monoclinic Ca8CuIn2 [C2/m]
functional: DFT (r2SCAN)
N(EF): 0.70 per eV per atom

tetragonal Mn2CuGa4 [I4/mmm]
functional: DFT (r2SCAN)
CIE L*: 77
CIELAB a* (+ red, − green): 0.00
CIELAB yellow-blue coordinate b*: 2
C* (CIELAB color): 2

tetragonal Zn3BeS4 [I-42m]
functional: hybrid DFT (HSE06)
calculated lowest direct bandgap: 4.06 eV

Sc2GaSi2 [P4/mbm]
functional: DFT (r2SCAN)
C11: 152 GPa
C12: 74.7 GPa
C13: 62.7 GPa
C33: 184 GPa
C44: 88.4 GPa
C66: 68.1 GPa

monoclinic LiYO2, hole-type charge carriers
functional: r²SCAN + spin-orbit coupling
(S²σ/τ)_max at T = 300 K: 43 ×10¹⁰ W/(m K² s)
(S²σ/τ)_max at T = 600 K: 53 ×10¹⁰ W/(m K² s)
(S²σ/τ)_max at T = 900 K: 52 ×10¹⁰ W/(m K² s)

La6SbAs3P2 [C2/m]
functional: r²SCAN+rVV10
ε1 at 633 nm: 7.9
imaginary part of the dielectric function at 633 nm: 8.3

2H-WS2, V_S-Cl_S pair
functional: hybrid DFT (HSE06)
complex binding energy for EF at the VBM (positive = bound): 0.05 eV
complex binding energy for EF at midgap (positive = bound): 0.32 eV
complex binding energy for EF at the CBM (positive = bound): 0.56 eV
complex binding energy for neutral pair from neutral constituents (positive = bound): 0.68 eV

lead zirconate/strontium zirconate interface grown on SrZrO3(001)
functional: a dielectric-dependent hybrid + spin-orbit coupling
remark: this method failed a lab check: barrier for electrons
conduction-band offset (second layer minus the first layer): 1.035 eV

F interstitial at the Al(001)/Si(001) interface, 1.69×10¹⁴ cm⁻²
functional: DFT (r2SCAN)
remark: another sort of site lies lower; a lone dopant may differ; an idealized interface; this method failed its lab check
electron SBH: 0.63 eV
φB,p: 0.15 eV

Cu2AuGe4 [C2/m]
functional: DFT (r2SCAN)
abs. cross section per particle volume (small sphere in water, 400–700 nm): 9.5 μm²/μm³
abs. cross section per particle volume (small sphere in water, 700–1350 nm): 2.6 μm²/μm³

Ba3Zr2O7 [I4/mmm], at 300 K
functional: DFT (r2SCAN)
lattice thermal conductivity along the a axis: 3.9 W/m·K
lattice thermal conductivity along the b axis: 3.9 W/m·K
c-axis phonon thermal conductivity kph: 2.0 W/m·K

Ca3SiO(001)/hafnium triselenide (001) interface
functional: r²SCAN+rVV10
ideal work of separation (W_sep): 1.38 J/m2
shortest nearest-neighbour distance across the interface: 2.96 Å

tetragonal Be2SbI [I-42d]
functional: HSE06+D3
mean atomic volume: 22 Å3/atom

27R-SiC, +2% [0001] uniaxial strain
functional: DFT (PBEsol)
remark: without LO-TO splitting
highest phonon wavenumber at q = 0 (without LO–TO splitting): 909 cm-1
experiment: unstrained SiC (3-layer polytype, F-43m): highest zone-centre phonon = 795 cm⁻¹ (Raman)

tetragonal Ba2Sb [I4/mmm], -1.5% [110] uniaxial strain
functional: rMGGAC
calculated VBM–CBM gap: 0.0 eV

Ga2ThBr6 [Pnnm]
functional: r²SCAN+rVV10
bromine 4p occupation number per atom: 5.3
centre of gravity of the occupied Br 4p states with respect to the top of the valence band: -2.63 eV

tetragonal ScSbO4 [I41/a]
functional: HISS
mean atomic volume: 11 Å3/atom

triclinic C30H34P2S2 [P1]
functional: r²SCAN+rVV10
energy above hull (E_hull): 122 meV per atom
E_coh: 4.81 eV/atom
theoretical density: 1.30 g/cm^3

beta-Si3N4, O_N-Hf_Si pair
functional: hybrid DFT (HSE06)
remark: the host may rearrange around Hf_Si–O_N(-1)
charge-state transition level (+/-) referenced to the VBM: 3.80 eV
charge-state transition level (+/-) under the CBM: 1.97 eV
charge-state transition level (-/3-) referenced to the VBM: 4.42 eV
charge-state transition level (-/3-) under the CBM: 1.35 eV

tetragonal Zr3Mn2Pd [P4/mmm]
functional: r²SCAN + spin-orbit coupling
Pd orbital moment for magnetization along the c axis: 0.003 μB
μ_orb of Pd (spins ∥ a): 0.008 μB

orthorhombic perovskite SrZrO3 [Pnma], Sr vacancy diffusion, ion charge: 2, path: the easiest
functional: HSE06 on a learned potential's paths
E_mig: 3.16 eV

orthorhombic Ba4Fe2PtO10 [Cmce]
functional: r²SCAN+U
C11: 183 GPa
C12: 72.6 GPa
C13: 56.5 GPa
C22: 171 GPa
C23: 81.0 GPa
C33: 151 GPa

rhombohedral Ga6Al7Sb13 [R3]
functional: r²SCAN+rVV10
magnetization M: 0.0 μB/atom

HgCdTe2(001) [zincblende (100)]/strontium hydride bromide (001) interface
functional: r²SCAN+rVV10
ideal work of separation (W_sep): 0.17 J/m2
shortest nearest-neighbour distance across the interface: 3.41 Å
interface dipole potential step ΔV: 0.04 eV

monoclinic Cs3Y2PaS6 [C2/m]
functional: r²SCAN+rVV10
heat of formation: -2.0 eV/atom

orthorhombic CIF3 (001) surface [Cmce]
functional: r²SCAN+rVV10
E_vac − E_VBM: 6.9 eV

scandium antimonide (100)/Pd2B(110) interface, lattice match 2
functional: r²SCAN+rVV10
ideal work of separation (W_sep): 1.76 J/m2
shortest nearest-neighbour distance across the interface: 2.64 Å
contact potential difference Φ(film) − Φ(substrate): -0.0868 eV

orthorhombic YBO3 [Cmcm]
functional: DFT (r2SCAN)
mean onsite force constant of the yttrium atoms: 233 N/m
mean onsite force constant of the boron atoms: 484 N/m
mean onsite force constant of the oxygen atoms: 310 N/m

non-crystalline B0.63Ca0.37O0.892N0.282
functional: r²SCAN+rVV10
remark: a learned potential made the glass
average Z*(B): 2.03 e
average Z*(Ca): 2.38 e
average Z*(N): -2.04 e
average Z*(O): -1.78 e

film of MoIr3 on zinc oxide (0001)
functional: DFT (r2SCAN)
energy per unit interface area: 2.33 J/m2

hexagonal NiPdGe [P-62m]
functional: DFT (r2SCAN)
unscreened plasma energy of the conduction electrons: 4.06 eV
lowest bare plasma energy over all polarisations: 3.86 eV
lowest plasmon energy: 17.36 eV
LSPR quality factor −ε′/ε″ (λ = 633 nm): 0.05
αs (opaque sample): 43 %
luminous transmittance of a 10 nm thick film: 25 %

monoclinic ordered Mg1.5Zn1.5As2 [Cm]
functional: DFT (r2SCAN)
average net Bader charge per Mg atom: 1.61 e
average net Bader charge per Zn atom: 0.58 e
average net Bader charge per As atom: -1.64 e